{"compound": "alpha-silver gallium oxide", "space_group": "R-3m", "system": "+1.6% uniaxial strain along [0001]", "method": "DFT-HSE06", "calculated E_gap [eV]": 1.93, "experimental value": "unstrained AgGaO2 (R-3m): optical gap = 2.4 eV (powder, optical onset)"}
{"compound": "monoclinic AuGeP", "space_group": "C2", "system": "hole carriers", "method": "HSE06 + SOC", "peak τ-scaled power factor σS²/τ at 300 K under the constraint abs(S) ≥ 100 μV K⁻¹ [×10¹⁰ W/(m K² s)]": 17}
{"compound": "BaWF7", "space_group": "P21/c", "method": "r2SCAN+U shifted to the HSE06 gap", "calculated optical absorption onset relative to Eg [eV]": 1.59, "direct optical absorption onset E_onset at 10 μm⁻¹ [eV]": 6.42, "coefficient of direct absorption for 589 nm light [per μm]": 0.00, "η_max of an ideal 0.5 μm thick solar cell (direct transitions only) [%]": 1.9}
{"compound": "Pb3(BO3)2", "space_group": "C2/m", "method": "DFT-r2SCAN", "modulus of elasticity in shear [GPa]": 16, "elastic modulus [GPa]": 42}
{"compound": "triclinic Ni8Rh6Zn", "space_group": "P-1", "method": "DFT-r2SCAN", "volume magnetization μ0M [T]": 0.72, "spin polarization at the Fermi level [%]": -49}
{"compound": "AlPS2Se2", "space_group": "C2", "method": "DFT-r2SCAN", "total (electronic + ionic) dielectric constant": 7.5}
{"compound": "monoclinic MgSnSi2O6", "space_group": "C2/c", "method": "DFT-r2SCAN", "convex hull distance ΔE_hull [meV/atom]": 93, "crystal binding energy relative to isolated atoms [eV per atom]": 5.76, "calculated density [g/cc]": 3.71, "formation energy with SOC [eV per atom]": -2.626}
{"compound": "triclinic InAlSe2 (010) surface", "space_group": "P-1", "system": "15.1 Å film", "method": "HISS", "surface electron affinity [eV]": 4.03}
{"compound": "monoclinic Mn27Co2", "space_group": "Cm", "system": "far pair", "method": "PET-OMat-S (machine-learned potential)", "defect–defect interaction energy (negative if attractive) [eV]": -0.266}
{"compound": "tetragonal Mg2Rh4AlGe", "space_group": "P4/mmm", "method": "DFT-r2SCAN", "SC transition temperature (mu star = 0.10) [K]": 0.00, "SC transition temperature (mu star = 0.16) [K]": 0.00}
{"compound": "LaRhPdSn", "space_group": "P-6m2", "method": "DFT-r2SCAN", "palladium 4d occupation number per atom": 9.3, "occupied Pd 4d band center relative to the Fermi level [eV]": -3.30, "tin 5s occupation number per atom": 1.3, "occupied Sn 5s band center relative to the Fermi level [eV]": -8.04, "tin 5p occupation number per atom": 2.7, "occupied Sn 5p band center relative to the Fermi level [eV]": -3.11}
{"compound": "Mg4Pt2Ga3", "system": "(100)-cut slab, about 14 Å thick (on the ordered crystal's own axes), with Al for the outermost Mg", "method": "DFT-HSE06", "DOS within ~0.2 eV of EF [states/eV per atom]": 0.275}
{"compound": "tetragonal Sr2Ni2GeSi", "space_group": "P4mm", "method": "PBEsol+DMFT", "largest long-lived d-shell local moment in the paramagnetic state [μB]": 0.063, "maximum short-time (τ = 0) d-shell moment [μB]": 0.981, "ratio of the quasiparticle effective mass to the band mass": 1.132}
{"compound": "cubic yttrium oxide", "space_group": "Ia-3", "system": "Pd interstitial (Pd(i)), in the growth that favours it most", "method": "r2SCAN with HSE06 band edges", "remark": "further charges may be stable", "formation energy for EF in the middle of the band gap [eV]": 3.73}
{"compound": "orthorhombic Y2Pd3Ga5", "space_group": "Cmc21", "method": "DFT-r2SCAN", "plasma energy [eV]": 3.76, "square root of the mean-square Fermi velocity [×10⁵ m/s]": 5.07, "ρ·λ [×10⁻¹⁶ Ω m²]": 18.7, "minimum plasma frequency [eV]": 2.21, "maximum Drude plasma frequency [eV]": 5.17, "ρ0λ along the best axis [×10⁻¹⁶ Ω m²]": 10.4}
{"compound": "Pr4Si2O7Se3", "space_group": "I41/amd", "method": "DFT-r2SCAN", "ratio of bulk modulus to shear modulus": 2.20, "longitudinal wave speed cL [km/s]": 5.48, "shear sound velocity [km/s]": 2.92, "average acoustic velocity [km/s]": 3.26, "Debye temperature [K]": 377, "amorphous limit of the lattice thermal conductivity [W/m-K]": 0.95}